Simulation summary

Q: What does DFT (PBEsol) give for ZrSiC2 (R3m, rhombohedral) (+1.5% uniaxial strain along [0001])?
A: The hole mass (harmonic mean over directions) is 0.758 m_e, the elastic constant C11 is 286.4 GPa, the elastic constant C12 is 89.95 GPa, the elastic constant C13 is 85.32 GPa and the elastic constant C33 is 350.0 GPa.

In the lab, unstrained BN (cubic, F-43m) shows a shear modulus of 409 GPa and a Young's modulus of 850 GPa (ceramic, 298 K).
Q: What does DFT (PBEsol) give for cubic boron nitride (+0.5% biaxial strain in the (111) plane)?
A: The hole mass (harmonic mean over directions) is 0.520 m_e, the shear modulus (Hill average) is 383.7 GPa, the Young's modulus (Hill average) is 857.2 GPa, the energy relative to the unstrained cell is 0.937 meV/atom and the mean in-plane stress, positive in tension is 5.194 GPa.

Q: What does DFT (PBEsol) give for BeZnS2 (P3m1, trigonal) (+2% uniaxial strain along [0001], other dimensions held)?
A: The hole mass (harmonic mean over directions) is 0.534 m_e, the energy relative to the unstrained cell is 3.546 meV/atom and the uniaxial stress, positive in tension is 3.694 GPa.

Q: What does r2SCAN+rVV10 give for OICl (R-3, rhombohedral)?
A: The hole mass (harmonic mean over directions) is 1.159 m_e.

Task: estimate the DFT (PBEsol) result for NaY2FeO6 (R-3, rhombohedral) (-1.5% uniaxial strain along [0001]).
Answer: hole mass (harmonic mean over directions) 0.858 m_e, largest spin moment on one atom 2.366 μB, energy relative to the unstrained cell 1.352 meV/atom and uniaxial stress, positive in tension -2.138 GPa

Task: estimate the DFT-LDA result for Zn3InScO6 (R3m, rhombohedral).
Answer: hole mass (harmonic mean over directions) 1.477 m_e

Q: What does RPBE give for SiGeO4 (I4_1md, tetragonal)?
A: The hole mass (harmonic mean over directions) is 1.321 m_e.

Q: What does DFT (PBE) give for perovskite cesium cadmium fluoride (remark: doubtful)?
A: The hole mass (harmonic mean over directions) is 0.977 m_e.

Task: estimate the DFT-LDA result for Cs2TaNbO6 (P4/mmm, tetragonal) (remark: doubtful).
Answer: hole mass (harmonic mean over directions) 0.548 m_e

Q: What does r2SCAN meta-GGA give for Cd7S5Se2 (R3m, rhombohedral)?
A: The hole mass (harmonic mean over directions) is 0.405 m_e.

Q: What does revTPSS give for Al3P2As (P3m1, trigonal)?
A: The hole mass (harmonic mean over directions) is 0.328 m_e.

When unstrained CdTe (F-43m) is measured, the hole mass is 0.72 mₑ (of the heavy hole).
Task: estimate the RPBE result for cubic cadmium telluride (+1.5% biaxial strain in the (001) plane).
Answer: hole mass (harmonic mean over directions) 0.155 m_e